First-principles data

Formula; Symmetry; Case; Functional; Result; lab value
SnPdMgLi; F-43m, #216; -; PET-OMAD-S (machine-learned potential); "lowest q = 0 optical phonon frequency ν_opt (minus sign if imaginary) 128.6 1/cm; average linear thermal expansion coefficient at room temperature 18.28 ppm/°C; macroscopic Grüneisen parameter at room temperature 1.849; C_p at room temperature 94.36 J/(mol K); S at 298.15 K 129.12 J/(mol K)"; -
Al2GaN3; I4/mmm; -; PBEsol; "lowest q = 0 optical phonon frequency ν_opt (minus sign if imaginary) 202.9 1/cm; α_c at room temperature 8.510 ppm/°C; C_p at room temperature 106.98 J/(mol K); S at 298.15 K 80.46 J/(mol K)"; -
ZnSiO3 ilmenite; -; -; PBEsol; S at 298.15 K 71.95 J/(mol K); ZnSiO3 (phase not stated): standard entropy = 85.8 J/(mol K) (298 K)
AlYTeO6; P312, #149; -; PBEsol, quasi-harmonic to first order, at constant pressure; heat capacity at constant pressure at 300 K by PBEsol 162.9 J/(mol K); -
rutile GeO2; -; -; PBEsol; "average linear thermal expansion coefficient at room temperature 5.603 ppm/°C; macroscopic Grüneisen parameter at room temperature 1.226; C_p at room temperature 52.35 J/(mol K); S at 298.15 K 42.30 J/(mol K)"; linear thermal expansion coefficient = 4.51 10⁻⁶/K (tetragonal, 300 K, directional average), Grüneisen parameter = 1.166 (rutile, 293 K, thermal, from Hill average bulk modulus, ultrasonic pulse), heat capacity = 50.4 J/(mol K) (rutile, 293 K), standard entropy = 40 J/(mol K) (tetragonal, 298 K)
filled skutterudite Fe4LaSb12; -; double counting: fixed, kelvin: 600; PBEsol+DMFT at 600 K with a fixed double counting, paramagnetic; "paramagnetic DMFT band gap 0.0 eV; DMFT quasiparticle mass enhancement m*/m_b 1.4; DMFT Sommerfeld coefficient C_el/T per formula unit 65.3 mJ/(mol K²); max. long-lived local moment m_z (DMFT, PM phase) 0.4 μ_B; largest instantaneous local magnetic moment along one axis from DMFT 1.71 μ_B"; Fe4LaSb12 (Im-3): band gap = 0 eV (a metal, no gap), Sommerfeld coefficient = 122.1 mJ/(mol K²) (at low temperatures, by thermal-relaxation calorimetry, on a polycrystal)
cubic Mg2Ge; -; at 4.5 GPa; PBE; "lowest q = 0 optical phonon frequency ν_opt (minus sign if imaginary) 241.5 1/cm; average linear thermal expansion coefficient at room temperature 11.75 ppm/°C; macroscopic Grüneisen parameter at room temperature 1.296; C_p at room temperature 69.36 J/(mol K); S at 298.15 K 83.82 J/(mol K)"; Mg2Ge (Fm-3m) at ambient pressure: linear thermal expansion coefficient = 15 10⁻⁶/K (300 K, quoted from Chung et al.), Grüneisen parameter = 1.46 (polycrystal, 295 K, macroscopic value from thermal expansion and calorimetry), heat capacity = 16.62 cal/(mol K) (298 K), standard entropy = 20.67 cal/(mol K) (298 K)
FeNi5Li3O9; C2/m, #12; -; r2SCAN+U, harmonic, at constant volume; C_V at 298 K (harmonic, r²SCAN+U) 353 J/(mol K); -
hcp Y; P63/mmc; -; PBEsol; "lowest q = 0 optical phonon frequency ν_opt (minus sign if imaginary) 87.93 1/cm; average linear thermal expansion coefficient at room temperature 7.103 ppm/°C; macroscopic Grüneisen parameter at room temperature 0.663; C_p at room temperature 25.73 J/(mol K); S at 298.15 K 44.38 J/(mol K)"; linear thermal expansion coefficient = 10.8 10⁻⁶/K (mean coefficient), Grüneisen parameter = 0.89, heat capacity = 26.5 J/(mol K) (293 K), standard entropy = 10.62 cal/(mol K) (SOL-A, 298 K)
layered CoLiO2; R-3m, #166; -; PET-OMAD-S (machine-learned potential); "average linear thermal expansion coefficient at room temperature 12.69 ppm/°C; macroscopic Grüneisen parameter at room temperature 1.500; C_p at room temperature 73.48 J/(mol K); S at 298.15 K 52.76 J/(mol K)"; linear thermal expansion coefficient = 13 10⁻⁶/K (polycrystal, 95% dense, 323 to 673 K, dilatometry), heat capacity = 71.56 J/(mol K) (298.15 K, adiabatic calorimetry), standard entropy = 52.44 J/(mol K) (298.15 K, adiabatic calorimetry)
InNaO2; R-3m, #166; -; PBEsol; "lowest q = 0 optical phonon frequency ν_opt (minus sign if imaginary) 146.6 1/cm; average linear thermal expansion coefficient at room temperature 14.01 ppm/°C; basal-plane linear expansion coefficient α_⊥ at room temperature 10.33 ppm/°C; α_c at room temperature 21.38 ppm/°C; macroscopic Grüneisen parameter at room temperature 1.438; C_p at room temperature 85.56 J/(mol K)"; -
ThMn7O12; Im-3, #204; -; PBEsol, harmonic, at constant volume; constant-volume heat capacity at 298 K (PBEsol, harmonic approximation) 400 J/(mol K); -
La3Ca; Pm-3m, #221; -; PBEsol; "average linear thermal expansion coefficient at room temperature 9.847 ppm/°C; macroscopic Grüneisen parameter at room temperature 0.646; C_p at room temperature 103.04 J/(mol K); S at 298.15 K 210.96 J/(mol K)"; -
CoHfGe; P-62m, #189; -; a learned potential, harmonic, on a structure that the potential relaxed and DFT didn't; "MLIP ratio of the top to the bottom of the first phonon gap (1 if gapless) 1; zero-point vibrational energy (ZPVE) from a machine-learning interatomic potential 32.2 meV per atom; S_vib (298 K, MLIP) 98.7 J/(mol K)"; -
B2 PdCu; Pm-3m; -; PBEsol; "average linear thermal expansion coefficient at room temperature 12.04 ppm/°C; macroscopic Grüneisen parameter at room temperature 2.174; C_p at room temperature 49.30 J/(mol K); S at 298.15 K 68.94 J/(mol K)"; -
TiO2-B; -; -; PBEsol; "lowest q = 0 optical phonon frequency ν_opt (minus sign if imaginary) 120.2 1/cm; average linear thermal expansion coefficient at room temperature 3.518 ppm/°C; macroscopic Grüneisen parameter at room temperature 0.789; C_p at room temperature 55.83 J/(mol K); S at 298.15 K 50.88 J/(mol K)"; "TiO2 (phase not stated): linear thermal expansion coefficient = 8.97 10⁻⁶/K (299 to 728 K, average over axes, (2a+c)/3), heat capacity = 55.8 J/(mol K) (273 K); TiO2 (rutile, P42/mnm): Grüneisen parameter = 1.3 (298 K), standard entropy = 12 cal/(mol K) (298 K)"
BeNiCoSi; F-43m, #216; -; PBEsol, harmonic; "top-to-bottom frequency ratio of the lowest-lying gap in the PBEsol phonon spectrum (1 when there is no gap) 1.3; phonon zero-point energy (ZPE) with the PBEsol functional 53.7 meV per atom; harmonic lattice entropy at 298 K from PBEsol phonons 85.6 J/(mol K)"; -
Al2PAs; R-3m; -; PBEsol; "lowest q = 0 optical phonon frequency ν_opt (minus sign if imaginary) 138.7 1/cm; average linear thermal expansion coefficient at room temperature 13.66 ppm/°C; basal-plane linear expansion coefficient α_⊥ at room temperature 15.63 ppm/°C; α_c at room temperature 9.714 ppm/°C; macroscopic Grüneisen parameter at room temperature 1.779; C_p at room temperature 94.92 J/(mol K)"; -
PdH; P3m1, #156; element: H; a learned potential, harmonic, on a structure that the potential relaxed and DFT didn't; "MLIP ratio of the top to the bottom of the first phonon gap (1 if gapless) 1.34; zero-point vibrational energy (ZPVE) from a machine-learning interatomic potential 79.9 meV per atom; S_vib (298 K, MLIP) 45.6 J/(mol K); average vibrational frequency of H from a machine-learning potential 730 1/cm; rms displacement of H along one axis at 298 K from a machine-learned potential 0.219 Å"; -
GaSc3N4; I4/mmm, #139; -; PET-OMAD-S (machine-learned potential); "lowest q = 0 optical phonon frequency ν_opt (minus sign if imaginary) 110.1 1/cm; average linear thermal expansion coefficient at room temperature 13.54 ppm/°C; basal-plane linear expansion coefficient α_⊥ at room temperature 14.69 ppm/°C; α_c at room temperature 11.24 ppm/°C; macroscopic Grüneisen parameter at room temperature 2.747; C_p at room temperature 159.12 J/(mol K)"; -
PbMg8Ge3; Pm-3m, #221; -; PET-OMAD-S (machine-learned potential); "average linear thermal expansion coefficient at room temperature 18.11 ppm/°C; macroscopic Grüneisen parameter at room temperature 1.459; C_p at room temperature 287.2 J/(mol K); S at 298.15 K 390.5 J/(mol K)"; -
osarsite (OsAsS); P21/c, #14; -; PBEsol; "lowest q = 0 optical phonon frequency ν_opt (minus sign if imaginary) 130.5 1/cm; average linear thermal expansion coefficient at room temperature 5.359 ppm/°C; macroscopic Grüneisen parameter at room temperature 1.378; C_p at room temperature 65.64 J/(mol K); S at 298.15 K 71.04 J/(mol K)"; -
alpha-alane (AlH3); -; -; PET-OMAD-S (machine-learned potential); S at 298.15 K 32.916 J/(mol K); standard entropy = 30.62 J/(mol K) (298.15 K, low-temperature calorimetry)
CsCl-type InRh; -; -; PET-OMAD-S (machine-learned potential); "average linear thermal expansion coefficient at room temperature 12.29 ppm/°C; macroscopic Grüneisen parameter at room temperature 2.361; C_p at room temperature 49.22 J/(mol K); S at 298.15 K 73.94 J/(mol K)"; -
zinc-blende GaP; F-43m, #216; -; PET-OMAD-S (machine-learned potential); "average linear thermal expansion coefficient at room temperature 4.856 ppm/°C; macroscopic Grüneisen parameter at room temperature 0.632; C_p at room temperature 44.02 J/(mol K); S at 298.15 K 54.14 J/(mol K)"; linear thermal expansion coefficient = 4.7 10⁻⁶/K (298 K), Grüneisen parameter = 0.76 (high-temperature value, thermal expansion), heat capacity = 43.8 J/(mol K) (cubic), standard entropy = 50.5 J/(mol K) (298.15 K, adiabatic calorimetry)
scheelite WSrO4; I41/a, #88; -; PBEsol; "lowest q = 0 optical phonon frequency ν_opt (minus sign if imaginary) 67.58 1/cm; average linear thermal expansion coefficient at room temperature 11.74 ppm/°C; macroscopic Grüneisen parameter at room temperature 1.136; C_p at room temperature 116.58 J/(mol K); S at 298.15 K 141.78 J/(mol K)"; linear thermal expansion coefficient = 8.61 10⁻⁶/K (in the basal plane, 303.15 to 773.15 K, dilatometry along a), heat capacity = 31.413 cal/(mol K) (298 K), standard entropy = 138.07 J/(mol K) (298 K)
diamond-cubic Ge; Fd-3m; at 4.5 GPa; PET-OMAD-S (machine-learned potential); "average linear thermal expansion coefficient at room temperature 3.594 ppm/°C; macroscopic Grüneisen parameter at room temperature 0.511; C_p at room temperature 22.95 J/(mol K); S at 298.15 K 32.02 J/(mol K)"; "Ge (Fd-3m) at ambient pressure: Grüneisen parameter = 0.785 (295 K, from compiled thermal expansion), heat capacity = 23.38 J/(mol K) (298 K), standard entropy = 31.19 J/(mol K) (298 K); Ge (diamond, Fd-3m) at ambient pressure: linear thermal expansion coefficient = 5.9 10⁻⁶/K (300 K)"
A-site-ordered perovskite V4Cu3CaO12; -; double counting: following, kelvin: 600; PBEsol+DMFT at 600 K; "minimum of the magnetic-ion character at the VBM and at the CBM (DMFT, 0 if gapless or if the gap is set by a wide band) 0.0 %; electronic heat capacity coefficient by DMFT 118 mJ/(mol K²)"; -
Zn2Se2·5H2O; C2; -; r2SCAN+D4, harmonic; "ratio of upper to lower edge energy of the lowest-energy phonon gap with the r2SCAN meta-GGA (taken as 1 if gapless) 1.06; vibrational zero-point energy at the r²SCAN level 188.7 meV per atom; vibrational contribution to the entropy at 298 K using the r²SCAN functional 327 J/(mol K); r2SCAN harmonic phonon heat capacity at 298 K 258 J/(mol K)"; -
Al7Li; Fm-3m, #225; temperature: 300; self-consistent phonons (a learned potential corrected by PBEsol, on DFT's structure as the potential relaxed it when warm); "lattice vibrational contribution to the entropy at room temperature within SCPH on a PBEsol-corrected potential 206.4 J/(mol K); SCPH phonon stabilisation temperature with an interatomic potential corrected to PBEsol 0.0 K"; -
CuLuS2; P3m1, #156; -; PBEsol; "lowest q = 0 optical phonon frequency ν_opt (minus sign if imaginary) 87.07 1/cm; average linear thermal expansion coefficient at room temperature 11.93 ppm/°C; basal-plane linear expansion coefficient α_⊥ at room temperature 11.95 ppm/°C; α_c at room temperature 11.89 ppm/°C; macroscopic Grüneisen parameter at room temperature 1.572; C_p at room temperature 93.44 J/(mol K)"; -
D022 Al3Nb; I4/mmm, #139; -; PBEsol; "lowest q = 0 optical phonon frequency ν_opt (minus sign if imaginary) 174.2 1/cm; average linear thermal expansion coefficient at room temperature 8.741 ppm/°C; basal-plane linear expansion coefficient α_⊥ at room temperature 8.174 ppm/°C; α_c at room temperature 9.875 ppm/°C; macroscopic Grüneisen parameter at room temperature 1.512; C_p at room temperature 88.52 J/(mol K)"; -